Simulation summary

| Formula | Space group | Functional | R2SCAN gap with the coupling [eV] | measured |
|---|---|---|---|---|
| BiZnInF6 | P312 | r²SCAN + SOC | 2.88 | - |
| ordered Mg0.25Zn0.75S | P-43m | r²SCAN + SOC | 2.92 | Mg0.25Zn0.75S (alloy, P63mc): band gap = 3.95 eV (film, 300 K, optical transmission) |
| BaGaGeH | P3m1 | r²SCAN + SOC | 0.50 | - |
| Ba2Ga6O11 | Pnnm | r²SCAN + SOC | 3.49 | - |
| Cs5TlCl6 | C2/m | r²SCAN + SOC | 4.61 | - |
| Na2AgPS4 | Pmn21 | r²SCAN + SOC | 2.29 | - |
| tetragonal AgO | - | r²SCAN + SOC | 0.23 | AgO (monoclinic, P21/c): band gap = 0.7 eV |
| RbKCeBr6 | P-31c | r²SCAN + SOC | 1.36 | - |
| InGaTe3 | Cc | r²SCAN + SOC | 0.83 | - |
| huntite-type YSc3(BO3)4 | - | r²SCAN + SOC | 5.13 | - |
| ordered PbTe0.25Se0.75 | Cmmm | r²SCAN + SOC | 0.00 | - |
| CCl3F | Pbca | r²SCAN + SOC | 5.09 | - |
| CdAsP | I212121 | r²SCAN + SOC | 0.83 | - |
| NaScCr2O8·2H2O | C2/c | r²SCAN + SOC | 3.06 | - |